KBaVO4 in Pnma by r2SCAN (remark: has imaginary modes; without LO-TO splitting) → ω_max(Γ) 897 cm⁻¹
BaMn2Bi2 in I4/mmm, under an applied pressure of 1 GPa by MACE-MPA-0 (machine-learned potential) (remark: without LO-TO splitting) → ω_max(Γ) 161 cm⁻¹
CsCuSe in Cmcm, under uniaxial strain of +2.4% in the [100] direction, other dimensions fixed by r2SCAN (remark: without LO-TO splitting) → ω_max(Γ) 330 cm⁻¹
Cu2TeF6 in R-3 by PET-MAD-S 1.6+D3(BJ) (machine-learned potential) (remark: without LO-TO splitting) → ω_max(Γ) 423 cm⁻¹
Mg3Y6Cu2Ni in Cmmm, ε_biax = -1% in the (010) plane by r2SCAN (remark: without LO-TO splitting) → ω_max(Γ) 228 cm⁻¹
PtZn2Ga in P63/mmc by PET-OMat-S (machine-learned potential) (remark: without LO-TO splitting) → ω_max(Γ) 221 cm⁻¹
MgSn3C4N8 in R-3m by PBEsol (remark: without LO-TO splitting) → ω_max(Γ) 1941 cm⁻¹
AlB2-type NbB2 in P6/mmm by r2SCAN (remark: without LO-TO splitting) → ω_max(Γ) 801 cm⁻¹
Ti3Cr2 in R-3m by LDA (remark: without LO-TO splitting) → ω_max(Γ) 293 cm⁻¹
AgCu8 in C2/m by PET-OMat-S (machine-learned potential) (remark: without LO-TO splitting) → ω_max(Γ) 217 cm⁻¹
B2 CoAl in Pm-3m by PBEsol (remark: without LO-TO splitting) → ω_max(Γ) 341 cm⁻¹
anti-ThCr2Si2-type La2BiO2, ε_biax = -0.8% in the (001) plane by PBEsol (remark: without LO-TO splitting) → ω_max(Γ) 444 cm⁻¹
MgV2O6 in C2/m by PET-OMat-S (machine-learned potential) (remark: without LO-TO splitting) → ω_max(Γ) 961 cm⁻¹; vs lab value: highest zone-centre phonon 925 cm⁻¹ (powder, Raman)
Sn3TeSe8 in R-3m by HSE06+D3(BJ) (remark: without LO-TO splitting) → ω_max(Γ) 260 cm⁻¹
NaLiAu2F8 in C2/m, +3.6% biaxial strain in the (001) plane by WC (remark: without LO-TO splitting) → ω_max(Γ) 576 cm⁻¹
HfTi2Ag3 in P4/mmm, lattice fixed to that of HfTi2Zn3 by PBEsol (remark: without LO-TO splitting) → ω_max(Γ) 250 cm⁻¹
CuNiPt6 in I4/mmm by EAM (force field) (remark: without LO-TO splitting) → ω_max(Γ) 223 cm⁻¹
Mg2AuZn3 in R-3m by MACE-MPA-0 (machine-learned potential) (remark: without LO-TO splitting) → ω_max(Γ) 262 cm⁻¹
BaLa3 in P4/mmm by PET-MAD-S 1.6 (machine-learned potential) (remark: without LO-TO splitting) → ω_max(Γ) 85 cm⁻¹
Ba5ZrN4F2 in Amm2 by r2SCAN (remark: has imaginary modes; without LO-TO splitting) → ω_max(Γ) 637 cm⁻¹
Na2Pd3O4 in Immm by HSE06 (remark: without LO-TO splitting) → ω_max(Γ) 614 cm⁻¹
ordered Hf0.5Zr0.5VSi in I4mm by PET-MAD-S 1.6 (machine-learned potential) (remark: without LO-TO splitting) → ω_max(Γ) 375 cm⁻¹
In6Si5 in R-3c by r2SCAN (remark: without LO-TO splitting) → ω_max(Γ) 416 cm⁻¹
Mg4CuAg2 in R-3m by PBEsol (remark: without LO-TO splitting) → ω_max(Γ) 260 cm⁻¹
Ta4Mo3 in R3m by EAM (force field) (remark: without LO-TO splitting) → ω_max(Γ) 216 cm⁻¹
Nb3Au2 in I4/mmm, +1.2% biaxial strain in the (001) plane by r2SCAN (remark: without LO-TO splitting) → ω_max(Γ) 245 cm⁻¹
Li2PdBr6 in R-3 by rev-vdW-DF2 (remark: without LO-TO splitting) → ω_max(Γ) 274 cm⁻¹
InGa3P3As in Amm2, -0.5% uniaxial strain along [001] by GFN1-xTB (tight binding) (remark: without LO-TO splitting) → ω_max(Γ) 337 cm⁻¹
MgTaPt2 in P4/mmm by PBEsol (remark: without LO-TO splitting) → ω_max(Γ) 296 cm⁻¹
KMnS2 in I-4m2 by r2SCAN (remark: not the ground state; without LO-TO splitting) → ω_max(Γ) 325 cm⁻¹
SrCuPtGe2 in I-4m2 by PBEsol (remark: without LO-TO splitting) → ω_max(Γ) 214 cm⁻¹
YRhGe3 in I4mm by PET-MAD-S 1.6 (machine-learned potential) (remark: without LO-TO splitting) → ω_max(Γ) 278 cm⁻¹